DFT results

ZnGa2SeS3 (P1), holes
functional: HSE06 + SOC
Seebeck coefficient S at T = 600 K and doping concentration 1e+18 cm⁻³: 659 μV K⁻¹
Seebeck coefficient S at T = 600 K and doping concentration 1e+19 cm⁻³: 462 μV K⁻¹
Seebeck coefficient S at T = 600 K and doping concentration 1e+20 cm⁻³: 276 μV K⁻¹
Seebeck coefficient S at T = 600 K and doping concentration 1e+21 cm⁻³: 134 μV K⁻¹

Sn2Mn3Ge (P6/mmm)
functional: r2SCAN meta-GGA
bulk modulus B: 94 GPa

YBiHf2O7 (Cc)
functional: HSE06 hybrid DFT
calculated energy band gap: 5.0 eV

RuFe3 (Pmmn)
functional: r2SCAN meta-GGA
n(Fe 3d) per atom summed over filled states: 6.7
band center ε_3d − EF of occupied Fe states: -3.07 eV
n(Ru 4d) per atom summed over filled states: 7.5
band center ε_4d − EF of occupied Ru states: -3.04 eV

TiY2K3S6 (C2/m)
functional: r²SCAN shifted to the HSE06 gap
index of refraction at 589 nm almost perpendicular to the ab-plane: 2.11
refractive index nb at 589 nm: 2.26
principal refractive index at 589 nm (7° from a): 2.29

RuRhPt2 (I-4m2)
functional: r2SCAN meta-GGA
interband contribution to ε2 at 0.5 eV: 155
interband contribution to ε2 at 0.75 eV: 209
interband contribution to ε2 at 1 eV: 101
interband contribution to ε2 at 1.25 eV: 61
interband contribution to ε2 at 1.5 eV: 48
interband contribution to ε2 at 2 eV: 32

Ti2HfSiC4 (P3m1)
functional: DFT (PBEsol)
single-crystal elastic constant C13: 135.2 GPa
single-crystal elastic constant C33: 207.6 GPa
single-crystal elastic constant C44: 48.89 GPa
Poisson's ratio (Hill): 0.354
vL (polycrystal): 6.585 km/s
polycrystalline shear wave velocity: 3.129 km/s

Pt2RhCa8 (Cm)
functional: r2SCAN meta-GGA
free-carrier plasma frequency: 2.07 eV
Fermi-surface rms average of vF: 3.33 ×10⁵ m/s
ρλ: 40.5 ×10⁻¹⁶ Ω m²
plasma frequency along the direction where it is lowest: 1.84 eV
plasma frequency along the direction where it is highest: 2.37 eV
electrical resistivity times electron mean free path (ρ·λ) for transport along the best axis: 30.6 ×10⁻¹⁶ Ω m²

CoF2 (Pnma)
functional: r²SCAN+U
maximum sphere-projected spin moment: 2.63 μ_B
average spin splitting in the highest 1 eV of occupied states: 0.005 eV
average spin splitting within 1 eV above the conduction band minimum: 0.002 eV
energy of the lowest competing magnetic order relative to the lowest altermagnetic order: 0.5 meV per magnetic atom
measured: CoF2 (rutile, P42/mnm): ordered moment = 2.57 μB (powder, for Co, neutron diffraction)

ordered CuIn0.5Al0.5Te2 (I-42m)
functional: r2SCAN meta-GGA
formation enthalpy: -0.4 eV per atom

AgPd5Sc4 (P4/mmm), (110) slab, 7.0 Å thick film
functional: DFT (PBEsol)
work function: 4.0 eV

ZrSc2Te4 (Cmmm)
functional: DFT (PBEsol)
lowest ω_opt(Γ) (< 0 if imaginary): 41.18 cm^-1

double perovskite DyBa2SbO6, Zr_{Dy}
functional: DD-RSH-CAM
remark: 4f levels left out
(-1/+1) transition level above the valence band: 5.51 eV
(-1/+1) transition level below the conduction band: 1.56 eV

Al2VHf (I4/mmm)
functional: PET-MAD-S 1.6 (machine-learned potential)
lowest ω_opt(Γ) (< 0 if imaginary): 99.58 cm^-1

Ti2NiO5 (Cmcm)
functional: r²SCAN+U
mean CLTE (1300 K): 8.9 10⁻⁶/K

FeBiSbO6 (P-3), temp. 300 K
functional: r²SCAN+U
phonon thermal conductivity (κph): 5.7 W m⁻¹ K⁻¹
isotope-pure lattice thermal conductivity (LTC): 5.7 W m⁻¹ K⁻¹
phonon thermal conductivity for a grain size of 100 nm: 3.5 W m⁻¹ K⁻¹
thermal diffusivity due to phonons: 2.2 mm²/s
CV: 2.57 MJ/(m³ K)
heat-capacity-weighted phonon–phonon linewidth in per cent of frequency: 1.5